Measured properties

formula, source, unit cell volume
"ZnCN2 (I-42d, Z = 8, single crystal, 293 K, single-crystal X-ray diffraction)", measured, "421.2 Å³, or 13.16 Å³ per atom"
"BaTiSi3O9 (P-6c2, Z = 2, diffraction)", measured, "367.4 Å³, or 13.12 Å³ per atom"
"PtTl (hexagonal, P6/mmm, 6 atoms per cell)", measured, "127.3 Å³, or 21.21 Å³ per atom"
"Al2CrS4 (spinel structure, Fd-3m, Z = 8)", measured, "970.3 Å³, or 17.33 Å³ per atom"
"ZrMo2 (Fd-3m, Z = 8)", measured, "437.1 Å³, or 18.21 Å³ per atom"
"Nd3GaO6 (Cmc21, 40 atoms per cell, diffraction)", measured, "590.7 Å³, or 14.77 Å³ per atom"
"Sr5Bi3 (Mn5Si3 type, P63/mcm, Z = 2, X-ray diffraction)", measured, "612.8 Å³, or 38.30 Å³ per atom"
"PbBi6Te10 (trigonal, R-3m, hexagonal axes, 51 atoms per cell)", measured, "1724 Å³, or 33.80 Å³ per atom"
"K4UP2O10 (P42/nmc, Z = 2, diffraction)", measured, "578.9 Å³, or 17.03 Å³ per atom"
"MgCr2O4 (picrochromite, spinel, Fd-3m, 56 atoms per cell, 299 K, X-ray diffraction)", measured, "578.6 Å³, or 10.33 Å³ per atom"
"Sr2YbNbO6 (P21/c, 20 atoms per cell, 295 K, diffraction)", measured, "276.6 Å³, or 13.83 Å³ per atom"
"In2O3 (corundum type, R-3c, hexagonal axes, 30 atoms per cell)", measured, "379 Å³, or 12.63 Å³ per atom"
"LaAl3 (hexagonal, Mg3Cd type, P63/mmc, 8 atoms per cell)", measured, "177.2 Å³, or 22.14 Å³ per atom"
"KNaS (Pnma, 12 atoms per cell, X-ray diffraction)", measured, "299.2 Å³, or 24.94 Å³ per atom"
"PrB6 (Pm-3m, 7 atoms per cell)", measured, "70.59 Å³, or 10.08 Å³ per atom"
"Li (γ, cF4, Fm-3m, 4 atoms per cell, cold worked below 72 K)", measured, "84.49 Å³, or 21.12 Å³ per atom"
"Sr(MnGe)2 (I4/mmm, Z = 2, 295 K, powder X-ray diffraction)", measured, "202.6 Å³, or 20.26 Å³ per atom"
"Tm2Ru2O7 (pyrochlore, Fd-3m, Z = 8)", measured, "1029 Å³, or 11.69 Å³ per atom"
"LaNi3 (R-3m, hexagonal axes, Z = 9)", measured, "562 Å³, or 15.61 Å³ per atom"
"H6C3O (P3221, Z = 12, 293 K, diffraction)", measured, "988.5 Å³, or 8.24 Å³ per atom"
"MnGe (B20 (FeSi type), P213, 8 atoms per cell, X-ray powder diffraction)", measured, "110.2 Å³, or 13.78 Å³ per atom"
"Al2Ce (C15 (Cu2Mg type), Fd-3m, Z = 8, diffraction)", measured, "523.6 Å³, or 21.82 Å³ per atom"
"Nd2O3 (A-type, P-3m1, 5 atoms per cell)", measured, "76.25 Å³, or 15.25 Å³ per atom"
"AgC4O3N2H7 (C2221, Z = 8, 296 K, diffraction)", measured, "1280 Å³, or 9.41 Å³ per atom"
"C7H4N (C2/c, 96 atoms per cell, 173 K, diffraction)", measured, "1013 Å³, or 10.55 Å³ per atom"
"InSe (rhombohedral, R3m, hexagonal axes, 12 atoms per cell, X-ray diffraction)", measured, "346.7 Å³, or 28.89 Å³ per atom"
"YbPd (Pm-3m, 2 atoms per cell, diffraction)", measured, "40.96 Å³, or 20.48 Å³ per atom"
"Mg3TiNi2 (Fd-3m, 96 atoms per cell, X-ray powder diffraction)", measured, "1568 Å³, or 16.33 Å³ per atom"
"Ag (fcc, Fm-3m, 4 atoms per cell, powder)", measured, "68.24 Å³, or 17.06 Å³ per atom"
"NaFeTe2O6 (Pbca, Z = 8, 293 K, diffraction)", measured, "1103 Å³, or 13.78 Å³ per atom"
"PrRh2B2C (I4/mmm, 12 atoms per cell, polycrystal, powder X-ray diffraction)", measured, "152.4 Å³, or 12.70 Å³ per atom"
"Sm3S4 (Th3P4 type, I-43d, Z = 4)", measured, "620.2 Å³, or 22.15 Å³ per atom"